an estimate of Ce³⁺'s light (r²SCAN+U ΔSCF and a learned potential's force constants) gives perovskite gadolinium scandate an estimated Stokes shift of the Ce³⁺ emission of 0.47 eV and an estimated FWHM of each of the two Ce³⁺ emission bands at 300 K of 279 meV. MGGAC gives trigonal ordered Ta0.5Nb0.5S2 (P3m1) (superlattice period 2 + 2) a density of states within about 0.4 eV of the Fermi energy of 0.548 states/eV per atom.